Calculated properties

When NaCrTiS$_{4}$ (Pm) is calculated with HSE06, the calculated least direct gap is 1.16 eV.
We ran HSE06 on spinel Y$_{2}$CdSe$_{4}$ (Fd$\bar{3}$m) and found that its calculated least direct gap is 1.48 eV.
When TlAuCl$_{2}$ (I4/mcm) is calculated with HSE06, the calculated least direct gap is 1.92 eV.
When K$_{2}$Nb$_{4}$O$_{11}$ (R3c) is calculated with HSE06, the calculated least direct gap is 4.24 eV.
We ran HSE06 on I$_{6}$BrCl (P1) and found that its calculated least direct gap is 1.85 eV.
When MgSiF$_{6}$ (Fm$\bar{3}$m) is calculated with PBE0, the calculated least direct gap is 10.75 eV, the density is 2.80 g/cm³ and the energy above competing phases is -40 meV/atom.
When NaSrLaH$_{6}$ (P3) is calculated with HSE06, the calculated least direct gap is 4.55 eV.
When LuAgMgS3 (P3m1) is calculated with HSE06, the calculated least direct gap is 2.21 eV.
When Cs$_{3}$Hg$_{2}$Cl$_{7}$ (Pmm2) is calculated with HSE06, the calculated least direct gap is 3.81 eV and the density is 4.32 g/cm³.
When Li$_{2}$BeF$_{4}$ (Pbam) is calculated with HSE06, the calculated least direct gap is 11.15 eV.
When triclinic Cs3GaWO6 (P-1) is calculated with HSE06, the calculated least direct gap is 4.99 eV.
When NiAs-type MgTe (P63/mmc) is calculated with HSE06, the calculated least direct gap is 2.80 eV. Measurements on MgTe (F-43m) find a band gap of 3.5 eV (quoted in the Experimental column of Table 1).
We ran r2SCAN on Na$_{3}$NiH$_{5}$ (I4mm) and found that its calculated least direct gap is 1.14 eV.
When TlLaSe$_{2}$ (R$\bar{3}$m) is calculated with HSE06, the calculated least direct gap is 2.72 eV.
We ran HSE06 on BaAlSiH (P3m1) and found that its calculated least direct gap is 1.64 eV.
We ran HSE06 on HfO(TeO3) (P21/c) and found that its calculated least direct gap is 5.09 eV.
When Pb2SnI2Cl4 (R-3m) is calculated with HSE06, the calculated least direct gap is 3.26 eV.
When double perovskite Sr$_{2}$MnTeO$_{6}$ (P2$_{1}$/c) is calculated with HSE06, the calculated least direct gap is 2.82 eV, the density is 5.80 g/cm³ and the energy above competing phases is -25 meV/atom.
When orthorhombic LaVO$_{3}$ is calculated with HSE06, the calculated least direct gap is 2.65 eV.
When CaZnO2 (P4/mmm) is calculated with HSE06, the calculated least direct gap is 1.06 eV and the density is 4.62 g/cm³.
When orthorhombic AlCl2F (Immm) is calculated with r2SCAN+rVV10, the calculated least direct gap is 6.09 eV.
We ran HSE06 on ZnBe$_{2}$N$_{2}$ (R$\bar{3}$m) and found that its calculated least direct gap is 2.88 eV and its density is 4.17 g/cm³.
We ran HSE06+D3 on Tl$_{3}$AsTeS$_{2}$ (P2$_{1}$2$_{1}$2$_{1}$) and found that its calculated least direct gap is 1.52 eV, its density is 7.53 g/cm³ and its energy above competing phases is 19 meV/atom.
When RbInSe$_{2}$ (C2/c) is calculated with HSEsol, the calculated least direct gap is 2.56 eV, the density is 4.52 g/cm³ and the energy above competing phases is -67 meV/atom.